{"formula": "NiGeF6", "sg": "#163", "xc": "r2SCAN+U", "net moment [μB/atom]": 0.00}
{"formula": "LiK2BP2O8", "sg": "#14", "xc": "r²SCAN", "bulk over shear modulus": 1.68, "longitudinal sound speed [km/s]": 6.12, "transverse sound speed [km/s]": 3.53, "mean sound speed [km/s]": 3.91, "Debye temperature [K]": 497, "minimum lattice thermal conductivity [W/(m K)]": 1.3}
{"formula": "Sr4SbAsO", "sg": "#107", "case": "electrons as charge carriers", "xc": "r2SCAN with spin–orbit coupling", "Seebeck coefficient at 600 K (doping 1e+18 per cm³) [μV/K]": -446, "Seebeck coefficient at 600 K (doping 1e+19 per cm³) [μV/K]": -254, "Seebeck coefficient at 600 K (doping 1e+20 per cm³) [μV/K]": -99}
{"formula": "Au3PoO6", "sg": "#12", "xc": "r²SCAN", "electron density of states mass [m_e]": 3.0, "effective density of conduction states at 300 K [per cm³]": 1.3e+20, "distance to the next conduction band of its spin [eV]": 0.12, "hole mass [m_e]": 0.65, "hole density of states mass [m_e]": 3.9, "effective density of valence states at 300 K [per cm³]": 1.9e+20}
{"formula": "CsHf2P3O12", "sg": "#167", "case": "temp. 600 K", "xc": "r²SCAN", "lattice thermal conductivity (a) [W/(m K)]": 1.2, "lattice thermal conductivity (b) [W/(m K)]": 1.2, "lattice thermal conductivity (c) [W/(m K)]": 1.3}
{"formula": "C12H9ClN2O4", "sg": "#2", "xc": "r2SCAN+rVV10", "energy above hull [meV/atom]": 510, "cohesive energy [eV/atom]": 4.91, "density [g/cm³]": 1.72}
{"formula": "ordered AlP0.8Sb0.2", "sg": "#44", "case": "in the unit cell of Ga5P4Sb", "xc": "PBEsol", "lowest optical phonon at the zone centre (negative if imaginary) [cm⁻¹]": 62.88}
{"formula": "ordered Hf0.75Ti0.25Se2", "sg": "#166", "xc": "r2SCAN+rVV10", "elastic constant (C11) [GPa]": 122, "elastic constant (C12) [GPa]": 25.6, "elastic constant (C13) [GPa]": 9.2, "elastic constant (C33) [GPa]": 34.9, "elastic constant (C44) [GPa]": 4.6, "elastic constant (C14) [GPa]": 1.0}
{"formula": "C3H10Cl2N2O4", "sg": "P-1", "xc": "r2SCAN with spin–orbit coupling", "valence spin splitting [meV]": 0.00, "valence spin splitting coefficient α [eV Å]": 0.00, "conduction spin splitting [meV]": 0.00, "conduction spin splitting coefficient α [eV Å]": 0.00}
{"formula": "GaTeSiAs", "case": "sheet, two layers, parallel, Te over Si", "xc": "HSE12", "calculated smallest direct gap [eV]": 1.714}
{"formula": "CoSn2 (cobalt distannide)", "sg": "#140", "xc": "r²SCAN", "volume [Å³/atom]": 18.1, "observed": "volume = 18.42 Å³/atom (diffraction)"}
{"formula": "Al3Sc (111)/NiSi2 (110) (fluorite type) interface", "xc": "r2SCAN+rVV10", "remark": "this method failed its lab check", "work of separation [J/m²]": 2.34, "work of adhesion (at most twice the metal's surface energy) [J/m²]": 2.34, "contact angle [degrees]": 56}
{"formula": "NbAl3Sr3Si2O14", "sg": "#150", "xc": "r²SCAN", "remark": "without LO-TO splitting", "top optical phonon [cm-1]": 1001}
{"formula": "hcp Co", "case": "Na substitutional, 1 out of 36", "xc": "PBEsol+DMFT", "largest lasting moment of a d shell in the paramagnet [μB]": 0.730, "largest instantaneous moment of a d shell [μB]": 1.601}
{"formula": "AuCo3Sb12", "sg": "#148", "xc": "HSE06", "calculated gap of one spin [eV]": 0.69}
{"formula": "monoclinic ZrO2", "sg": "P21/c", "case": "interstitial Mg", "xc": "r2SCAN with HSE06 band edges", "remark": "further charges may be stable", "transition level above valence band (+2/+1) [eV]": 4.38, "transition level below conduction band (+2/+1) [eV]": 0.82}
{"formula": "SnCa3 (10-10)", "sg": "#176", "case": "film 12.4 angstroms in thickness", "xc": "HSE06", "work function [eV]": 2.61}
{"formula": "beta-lithium metastannate", "xc": "r²SCAN", "elastic constant (C46) [GPa]": 28.2}
{"formula": "Ir2Zr2Ca", "sg": "#139", "case": "(001) biaxial strain, ε = -3%", "xc": "PBEsol", "lowest optical phonon at the zone centre (negative if imaginary) [cm⁻¹]": 98.41}
{"formula": "Zn2PtMg", "sg": "#59", "xc": "r²SCAN", "states at Fermi level with spin-orbit coupling [per eV per atom]": 0.28, "cohesive energy with spin-orbit coupling [eV/atom]": 2.96}
{"formula": "SnFeF6", "sg": "#2", "xc": "r2SCAN+U", "elastic constant (C44) [GPa]": 40.3, "elastic constant (C55) [GPa]": 26.3, "elastic constant (C66) [GPa]": 16.4, "elastic constant (C14) [GPa]": -17.2, "elastic constant (C15) [GPa]": 3.1, "elastic constant (C16) [GPa]": 2.5}
{"formula": "Zn6NbMg", "sg": "#123", "xc": "r²SCAN", "colour CIELAB (L*)": 80, "colour CIELAB (a*)": 2, "colour CIELAB (b*)": 0.00, "colour CIELAB (C*)": 2}
{"formula": "211 MAX phase AlTa2C", "case": "Cd incorporated on the Al sublattice (Cd_{Al}), substitution level 1/8", "xc": "PET-OMat-S (machine-learned potential)", "substitution energy [eV]": 1.10}
{"formula": "WLi4O5", "sg": "#2", "case": "free holes", "xc": "HSE06 with spin–orbit coupling", "highest power factor over relaxation time (300 K) [×10¹⁰ W/(m K² s)]": 20, "highest power factor over relaxation time (600 K) [×10¹⁰ W/(m K² s)]": 23, "highest power factor over relaxation time (900 K) [×10¹⁰ W/(m K² s)]": 24}